PBEsol+D3 predicts that BeAg2GeTe3Se (P1) (biaxial ε∥ = +3%, (001) plane) has a computed VBM–CBM gap of 0.36 eV. mBJ predicts that ScNaTe2 (P-3m1) has a computed VBM–CBM gap of 1.21 eV. When ScNaTe2 (R-3m) is measured, the band gap is 1.2 eV (powder, optical absorption). DFT-LDA gives cadmium germanium diphosphide chalcopyrite (biaxial ε∥ = +1%, (001) plane) a computed VBM–CBM gap of 0.74 eV. When unstrained CdGeP2 (I-42d) is measured, the band gap is 1.8 eV (0 K). hybrid DFT (HSE06) predicts that SnMoF6 (P-1) has a computed VBM–CBM gap of 2.19 eV. hybrid DFT (HSE06) predicts that Li2Sc(HPO4)(PO4) (P21) has a computed VBM–CBM gap of 6.96 eV. hybrid DFT (HSE06) predicts that CaAgGa3 (I-4m2) has a computed VBM–CBM gap of 0.00 eV. hybrid DFT (HSE06) predicts that C14H15FeNO2 (P21) has a computed VBM–CBM gap of 4.60 eV. hybrid DFT (HSE06) gives Ag4AsSe4Cl (P4/n) a computed VBM–CBM gap of 1.26 eV. hybrid DFT (HSE06) predicts that Rh2PtZn (Cm) has a computed VBM–CBM gap of 0.00 eV. hybrid DFT (HSE06) gives NaY3GeS3 (I4132) a computed VBM–CBM gap of 0.35 eV. HSEsol predicts that MoAlO4 (Cmmm) has a computed VBM–CBM gap of 0.00 eV. hybrid DFT (HSE06) predicts that Mg4AuBi (P4/mmm) has a computed VBM–CBM gap of 0.00 eV. DFT (PBEsol) predicts that Y2NS (R3m) has a computed VBM–CBM gap of 0.00 eV. hybrid DFT (HSE06) predicts that orthorhombic URe2 has a computed VBM–CBM gap of 0.00 eV. GW (G0W0 from HSE06) gives TiF3 (Cmmm) a computed VBM–CBM gap of 5.31 eV. TASK gives TaCuP2 (I-42d) a computed VBM–CBM gap of 0.00 eV. hybrid DFT (HSE06) gives grossite (monocalcium dialuminate) a computed VBM–CBM gap of 6.18 eV. hybrid DFT (HSE06) predicts that RaNi4O8 (R-3m) has a computed VBM–CBM gap of 1.56 eV. r²SCAN+rVV10 gives KTl2SbBr6 (R3) a computed VBM–CBM gap of 3.04 eV. hybrid DFT (HSE06) gives C30H24MnN4O8 (P-1) a computed VBM–CBM gap of 2.51 eV. hybrid DFT (HSE06) gives SrGeIrO6 (P-31c) a computed VBM–CBM gap of 1.74 eV. r²SCAN+rVV10 gives Cs2Cu4Te9 (R3) a computed VBM–CBM gap of 0.95 eV. hybrid DFT (HSE06) gives La2Zn2SbAsO2 (P4mm) a computed VBM–CBM gap of 0.86 eV. hybrid DFT (HSE06) predicts that C3H8CoN2O6 (P212121) has a computed VBM–CBM gap of 4.83 eV. r²SCAN+U gives Li4FeRuO6 (C2) a computed VBM–CBM gap of 1.38 eV. DFT (r2SCAN) gives Au2PbSb (P4/mmm) a computed VBM–CBM gap of 0.00 eV. hybrid DFT (HSE06) gives Cs3RuO3 (Cmcm) a computed VBM–CBM gap of 2.35 eV. GW (G0W0 from r²SCAN) predicts that ZnGaAsS (R3m) has a computed VBM–CBM gap of 2.15 eV. vdW-DF-cx gives LaLuNb2O8 (Cm) (biaxial ε∥ = +1%, (001) plane) a computed VBM–CBM gap of 2.78 eV. DFT (r2SCAN) gives Hf4SiN3 (P63/mmc) a computed VBM–CBM gap of 0.00 eV. DFT (r2SCAN) gives Sc2MgMo (Pmmm) a computed VBM–CBM gap of 0.00 eV. hybrid DFT (HSE06) predicts that Ba2PtSbN (P4/mmm) has a computed VBM–CBM gap of 0.00 eV.